{"compound": "ScGaN2", "space_group": "P3m1", "method": "PET-OMAD-S (machine-learned potential)", "incompressibility [GPa]": 155}
{"compound": "Co₂RhPt", "space_group": "P4/mmm", "method": "r²SCAN", "mass density [g/cm3]": 13.23, "energy above the convex hull of competing phases [meV/atom]": 20, "cohesive energy (E_coh) [eV/atom]": 5.22, "density of states at the Fermi energy [per eV per atom]": 0.75}
{"compound": "LiSr(CO₃)F", "space_group": "P-6", "method": "r²SCAN", "remark": "without LO-TO splitting", "ω_max(Γ) [cm-1]": 1453}
{"compound": "Fe₅W₃", "space_group": "Im-3m", "system": "lattice fixed to that of Mo₅W₃", "method": "PBE", "electronic DOS in a window of about ±0.2 eV centered on the Fermi energy [states/eV per atom]": 0.912, "spin polarization near the Fermi level [%]": 28.88, "maximum site-projected spin moment [Bohr magnetons]": 2.914}
{"compound": "CaMgSn₂", "space_group": "P4/mmm", "method": "PBEsol", "atomic volume [Å^3/atom]": 24.6}
{"compound": "P₂Br₃Cl₄", "space_group": "R3", "method": "r2SCAN+D4", "calculated lowest direct bandgap [eV]": 2.27}
{"compound": "Cs2HgO2", "space_group": "I4/mmm", "method": "PBEsol", "remark": "doubtful", "α_c at 300 K [10⁻⁶/K]": 1.366}
{"compound": "magnesium-doped CuGaO₂ with a dopant concentration of 10^19.6 cm⁻³, annealed at 450 °C after growth at 1100 °C, an anion share of 0.7, a copper share of 1 and a hydrogen partial pressure of 10^−1 bar", "method": "r2SCAN", "remark": "hydrogen from H2 or its compound with the anion, whichever gives it the lower chemical potential", "decimal logarithm of the hole number density per cubic centimetre": 20.14, "acceptor transition level relative to the VBM [eV]": 0.452}
{"compound": "HfTiO4", "space_group": "P-421m", "method": "PBEsol", "relative permittivity ε_r (electronic contribution, averaged over directions)": 6.153, "long-wavelength refractive index n_∞ averaged over polarisation directions": 2.481, "optical birefringence (extraordinary minus ordinary)": 0.141, "measured": "HfTiO4 (orthorhombic, Pbcn): refractive index 2.2 (film, at 550 nm, annealed, XPS Hf:Ti 0.38:0.62)"}
{"compound": "Ba₂Cl₃F", "space_group": "Pn-3m", "method": "PBEsol", "hole eff. mass (directional harmonic avg.) [m_0]": 1.254, "highest phonon frequency at q = 0 for the cell used in the calculation [cm-1]": 209.0}
{"compound": "Rb₂KTaSe₄", "space_group": "P-1", "system": "treated as non-magnetic", "method": "r²SCAN", "mass density [g/cm3]": 3.85, "cohesive energy (E_coh) [eV/atom]": 3.88}
{"compound": "RaBaSiS₄", "space_group": "Pnma", "method": "r2SCAN+rVV10", "enthalpy of formation [eV/atom]": -1.88}
{"compound": "Pr2O2Te", "space_group": "I4/mmm", "method": "r2SCAN+rVV10", "atomic volume [Å^3/atom]": 21.6, "measured": "volume 21.16 Å³/atom (diffraction)"}
{"compound": "KTl₂AsO₄", "space_group": "I-42m", "method": "LDA", "calculated minimum direct band gap [eV]": 0.507}
{"compound": "Bi₄Re₂O₁₃", "space_group": "P2₁", "method": "r2SCAN+rVV10", "lowest zone-center optical phonon frequency [cm-1]": 27, "highest zone-centre vibrational frequency including the LO shift [cm-1]": 992, "lowest principal static relative permittivity": 11.99}
{"compound": "rubidium fluoride", "space_group": "Amm2", "method": "r2SCAN+rVV10", "mass density [g/cm3]": 4.31, "energy above the convex hull of competing phases [meV/atom]": 38, "cohesive energy (E_coh) [eV/atom]": 3.74, "measured": "RbF (NaCl structure, Fm-3m): density 3.8665 g/cm³, cohesive energy 3.54 eV per atom"}